First-principles data

Crystal	Symmetry	System	Functional	Remark	Result	measured
Y₆Ag₅In	Cmmm, no. 65	-	r2SCAN meta-GGA	-	volume 24.4 Å³/atom	-
Mg5Zr	C2/m	-	r2SCAN meta-GGA	-	states at the Fermi level per eV per atom of its element (Zr 4d) 1.45	-
Mn₂IrGa	P4/mmm, no. 123	-	r2SCAN meta-GGA	-	net magnetic moment 0.00 μB/atom	-
Sc₂RuAl	P4/mmm, no. 123	at 1.5 GPa	PBEsol+DMFT	-	largest lasting moment of a d shell in the paramagnet 0.000 μB; largest instantaneous moment of a d shell 1.446 μB; mass enhancement of the quasiparticles 1.024	-
o-hafnia	Pca2₁, no. 29	La_Hf	HSE06 hybrid DFT	the host may rearrange around La_Hf(+2); another spin is within 0.1 eV	net spin moment (charge +2) 3 μB	-
Ba₈Bi₄OF₂	I4/mmm, no. 139	-	r²SCAN+rVV10	has imaginary modes	most imaginary phonon frequency -84 cm-1; highest phonon frequency 362 cm-1; highest longitudinal phonon frequency at gamma 281 cm-1	-
CaInGaO₄	Cmcm, no. 63	-	r2SCAN meta-GGA	-	mean Bader charge (Ca) 1.61 e; mean Bader charge (In) 1.85 e; mean Bader charge (Ga) 1.88 e; mean Bader charge (O) -1.33 e	-
Ca₃SbBr₃	Pm3̄m, no. 221	neutral V_Ca, 28-atom cell	DFT (PBEsol)	doubtful: the moment doesn't fit the electron count, so bands are partly filled on this k-mesh	net spin moment of the cell 0.831 μB; largest spin moment on one atom 0.107 μB	-
Al₂NP	Pmn2₁, no. 31	at 6 GPa	B3LYP	-	theoretical smallest direct gap 1.721 eV	-
ZrFe₅Al₇	Imm2, no. 44	-	r2SCAN meta-GGA	-	bulk modulus 128 GPa	-
Mg2Ir5InSi2	P4/mbm	-	r2SCAN meta-GGA	-	states at the Fermi level 0.29 per eV per atom	-
PtCd₂In	P4/mmm, no. 123	-	HISS	-	theoretical band gap 0.00 eV	-
MgPd₆Ga	Cmmm, no. 65	-	r2SCAN meta-GGA	-	states at the Fermi level per eV per atom of its element (Pd 4d) 0.56; states at the Fermi level per eV per atom of its element (Ga 4s) 0.17; states at the Fermi level per eV per atom of its element (Ga 4p) 0.21	-
Mn2Ni3P	R-3m	-	r2SCAN meta-GGA	-	mean Bader charge (Mn) 0.78 e; mean Bader charge (Ni) -0.31 e; mean Bader charge (P) -0.64 e	-
Al0.8125Ga0.1875As/Ge on GaAs(110)	-	-	HSE06 with spin–orbit coupling	-	hole barrier from the first layer into the second -1.132 eV; theoretical first layer's gap 1.961 eV; theoretical second layer's gap 0.711 eV	-
Pt₅AgP	P4/mmm, no. 123	-	r2SCAN meta-GGA	-	interband ε2 (0.5 eV) 90; interband ε2 (0.75 eV) 44; interband ε2 (1 eV) 32; interband ε2 (1.25 eV) 26; interband ε2 (1.5 eV) 30; interband ε2 (2 eV) 24	-
MnPt₉Ge₂	P4/mmm, no. 123	-	r²SCAN with spin–orbit coupling	-	magnetic anisotropy constant 0.16 MJ/m³; magnetic anisotropy energy 0.18 meV per magnetic atom	-
FePt9Zn2	P4/mmm	-	r2SCAN meta-GGA	-	mean Bader charge (Fe) 1.06 e; mean Bader charge (Pt) -0.30 e; mean Bader charge (Zn) 0.80 e	-
Zr3Co8Al	P3m1	-	r2SCAN meta-GGA	-	density 7.89 g/cm³	-
icosahedral boron arsenide (B₆As)	-	Sn_As, in the growth that favours it most	r²SCAN with HSE06 band edges	further charges may be stable	formation energy with Fermi level in mid gap 1.86 eV	-
NiAu₂InBi	P3m1, no. 156	-	DFT (PBEsol)	-	density of states within about 0.2 eV of the Fermi level 0.553 states/eV per atom	-
amorphous Hf71Al16Ta8Zr5 oxide	-	-	r²SCAN+rVV10	a learned potential made the glass; this method failed its lab check; its conductivities tend to be low	Allen-Feldman thermal conductivity (600 K) 1.01 W/(m K)	-
AgAu₁₄Sn	P4/mmm, no. 123	-	r2SCAN meta-GGA	-	mean interband ε2 from 800 to 2500 nm 32	-
Al₄PAsSb₂	Pmm2, no. 25	-	DFT (PBEsol)	-	formation energy -0.26 eV/atom	-
Eu₂TmTaO₆	C2/m, no. 12	-	r²SCAN shifted to the HSE06 gap	-	refractive index at long wavelengths 2.20; electronic permittivity 4.86; refractive index at 589 nm 2.51; birefringence at long wavelengths 0.030; birefringence at 589 nm 0.172; onset of direct absorption at 1 per μm 1.97 eV	-
CrB-type tantalum monoboride	-	-0.8% biaxial strain in the (001) plane	DFT (PBEsol)	-	volume 11.0 Å³/atom	unstrained TaB (Cmcm): volume = 11.21 Å³/atom (diffraction)
RbMg₄Sb₃	R3̄m, no. 166	-	DD-RSH-CAM	-	theoretical band gap 1.28 eV	-
La₃RhGa₃Sn₂	P6̄2m, no. 189	-	r2SCAN meta-GGA	-	interband ε2 (3 eV) 18; interband ε2 (5 eV) 7.5	-
platinum manganese	P4/mmm, no. 123	-	vdW-DF3-opt2	-	formation energy -0.45 eV/atom	-
Ca₂LaTaSe₆	R3̄, no. 148	-	r2SCAN meta-GGA	-	hole mass (harmonic mean over directions) 0.348 m_e	-
Nb₄PbC₂	R3̄m, no. 166	on the lattice of Nb4GaC2	HSE06 hybrid DFT	-	density of states within about 0.2 eV of the Fermi level 0.472 states/eV per atom	-
CaAu₆Zn₂	P6/mmm, no. 191	-	r2SCAN meta-GGA	-	shear modulus 24.2 GPa; Young's modulus 67.0 GPa; Poisson ratio 0.38; density 11.8 g/cm³; hydrostatic bulk modulus 95.3 GPa; universal anisotropy index 0.55	-